ZrNiPtZn (space group I-4m2) was studied in r2SCAN, where its K_0 equals 167 GPa.
Y3CuSiSe7 (space group P63) was studied in r2SCAN, where its electron DOS effective mass equals 1.2 m₀, its electron effective density of states (Nc) at room temperature equals 3.1e+19 cm^-3, its splitting between the lowest and second-lowest conduction bands equals 0.41 eV, its hole effective mass equals 1.1 m₀, its DOS effective mass m*_DOS (holes) equals 1.9 m₀ and its effective density of states in the valence band at room temperature equals 6.7e+19 cm^-3.
Within r2SCAN, VZnAlGa (space group I-4m2) (1 + 1 superlattice) is found to have an atomic volume of 14.1 Å3/atom.
VHfWC3 (space group P-3m1) was studied in PBEsol, where its calculated band-gap energy equals 0.00 eV.
Fm-3m Ag(100) on F-43m CdS(100), fit 2 was studied in r²SCAN+rVV10, where its minimum interfacial distance equals 2.70 Å and its interface dipole equals -0.360 eV.
Within r²SCAN+rVV10, NaPbBiS3 (space group P21/m) is found to have an atomic volume of 24.5 Å3/atom.
Within r2SCAN, MgCoSi2 (space group Cmcm) is found to have an absolute value of the nuclear quadrupole coupling constant of cobalt of 15.3 MHz, a highest zero-field quadrupole resonance frequency of the Co nuclei of 3.13 MHz, a Si-site V_zz of 4.06 ×10²¹ V/m² and an electric field gradient asymmetry η at the silicon nucleus of 0.08.
A neutral Sn-site vacancy (VSn) in U2Ir2Sn (space group P4/mbm) (30-atom host supercell, chemical potentials taken from the elemental phases) was studied in PBEsol, where its E_f equals 2.86 eV.
Within r²SCAN+rVV10 with HSE06 band edges, the rhombohedral trifluoride-structured AlF3(11−20)–CuPd(110) interface is found to have an electron Schottky barrier of 1.73 eV.
Within r²SCAN+rVV10, C11H15NO2 (space group P21) is found to have a calculated smallest direct band-gap energy E_g,dir of 3.41 eV.
Within r2SCAN, Ca3RuO6 (space group P21/c) (at 600 kelvin) is found to have a phonon frequency at which cumulative κ_lat reaches 50% of the total of 65 cm-1 and a phonon frequency at which cumulative κ_lat reaches 90% of the total of 273 cm-1.
Al(100) on SiS2(010) was studied in r²SCAN+rVV10, where its minimum interfacial distance equals 3.36 Å and its interface dipole equals 0.19 eV.
Ag5Cu2F12 (space group C2/m) was studied in r2SCAN, where its magnetic moment at the Cu site equals 1.01 Bohr magnetons.
Within HSE06, Pb2GeO4 (space group P42/mbc) is found to have a calculated smallest direct band-gap energy E_g,dir of 2.89 eV.
Within PBEsol, AlB4N5 (space group I-4m2) (-2.25% biaxial strain parallel to (001)) is found to have a softest optical mode frequency at q = 0 (negative if unstable) of 234.3 cm-1, a mean clamped-ion dielectric constant of 4.788, an orientationally averaged refractive index in the long-wavelength limit of 2.188 and a birefringence n_∥ − n_⊥ relative to the optic axis of 0.042.
Sr2Rh3PdSb4 (space group P-4m2) was studied in r2SCAN, where its L* value equals 73, its a* value equals 0.00, its CIELAB b* equals 14 and its C* value in CIELAB color space equals 15.
The (100) surface plane of silver monofluorophosphate (Ag2PO3F) (space group C2/c) (O (out of OF) termination above P, O, F (out of OF) and Ag, from the bulk band edges) was studied in HSE06, where its surface ionization potential equals 8.27 eV.
RuCo8 (space group I4/mmm) was studied in PBEsol, where its modulus of rigidity (Hill average) equals 117.7 GPa, its Young's modulus (Voigt–Reuss–Hill average) equals 299.7 GPa, its elastic stiffness coefficient c11 equals 406.1 GPa, its elastic stiffness coefficient c12 equals 69.49 GPa, its elastic stiffness coefficient c13 equals 177.3 GPa and its elastic stiffness coefficient c33 equals 322.6 GPa.
C12H11IN2S (space group Cc) was studied in r²SCAN+rVV10, where its minimum C–H interatomic distance equals 1.08 Å, its minimum C–N interatomic distance equals 1.33 Å, its first-neighbor distance r(C–C) equals 1.35 Å, its minimum C–S interatomic distance equals 1.71 Å and its minimum H–I interatomic distance equals 2.85 Å.
Measurements on TiO2 (I41/amd) find a thermal conductivity of 4.3 W/(m K) (film, 345 nm, along c, 295 K, time-domain thermoreflectance). Measurements on TiO2 (anatase, I41/amd) find a thermal conductivity of 5.7 W/(m K) (300 nm polycrystalline sputtered film, through-thickness, electrical conductivity below 3 S/m, pulsed light heating thermoreflectance). anatase (titanium dioxide) (under uniaxial strain of +0.8% in the [001] direction) was studied in r2SCAN, where its softest optical mode frequency at q = 0 (negative if unstable) equals 140.4 cm-1, its orientation-averaged phonon thermal conductivity at room temperature equals 10.09 W/m·K and its c-axis κ_lat at room temperature equals 7.014 W/m·K.
Within r²SCAN+rVV10, Rb3AgPu2S6 (space group C2/m) is found to have a net magnetic moment μ of 0.00 μB per atom.
Ba3U2NpO9 (space group C2/m) was studied in r²SCAN+U, where its convex hull distance ΔE_hull equals 33 meV/atom and its crystallographic density D_x equals 8.06 g cm⁻³.
Zr5In2Si2 (space group Cmce) was studied in r2SCAN, where its L* value equals 76, its a* value equals 1, its CIELAB b* equals 1 and its C* value in CIELAB color space equals 2.
CaPd2Al3 (space group P6/mmm) was studied in r2SCAN, where its absolute value of the nuclear quadrupole coupling constant of aluminum equals 8.05 MHz and its highest zero-field quadrupole resonance frequency of the Al nuclei equals 2.13 MHz.
Within r2SCAN, SrCa2WO6 (space group R3) (at 300 kelvin) is found to have a third- to second-order force ratio F_3/F_2 in percent at classical thermal displacements of 16, a four-phonon scattering as a percentage of all scattering of heat-carrying phonons of 5 and an off-diagonal contribution to lattice thermal conductivity in percent of 8.
Within r²SCAN shifted to the HSE06 gap, Ti2Pd2InBi (space group I-42d) is found to have a calculated absorption onset relative to the band gap of 0.32 eV, a threshold energy for direct absorption of 10 per micrometer of 1.30 eV, a direct optical absorption coefficient α at λ = 589 nm of 69 per μm and a maximum theoretical PV efficiency for a 0.5-micrometer-thick absorber (direct absorption only) of 17.0 %.
Within HSE06, the O-C pair (ON–CB) in c-boron nitride (remark: C_B–O_N(-3) has rearranged away from the named sites; some electrons of C_B–O_N(-3) may be the host's own; shallow levels aren't counted) is found to have a lowest stable charge state of -3 e.
Holes in the valence band of PZT 80/20 (Pb5Zr4TiO15) (space group Cm) was studied in r²SCAN+SOC, where its S (300 K, doping 1e+18 cm⁻³) equals 536 uV/K, its S (300 K, doping 1e+19 cm⁻³) equals 340 uV/K, its S (300 K, doping 1e+20 cm⁻³) equals 169 uV/K and its S (300 K, doping 1e+21 cm⁻³) equals 58 uV/K.
Within r2SCAN, HfIrPt (space group Cmcm) is found to have an average imaginary part of the interband relative permittivity (800–2500 nm) of 26.
Within r2SCAN, Mg2In3Sn3 (space group Pmmm) is found to have an imaginary dielectric function ε_2 (interband only) at 3 eV of 7.3 and an imaginary dielectric function ε_2 (interband only) at 5 eV of 1.5.
Cs2Ho2HfS6 (space group C2/m) was studied in r²SCAN+rVV10, where its heat of formation equals -2.10 eV per atom.
Within r2SCAN, Sc2HfAu3 (space group Cmmm) is found to have a Bader partial charge averaged over Sc sites of 1.65 e, a Bader partial charge averaged over Hf sites of 1.74 e and a Bader partial charge averaged over Au sites of -1.68 e.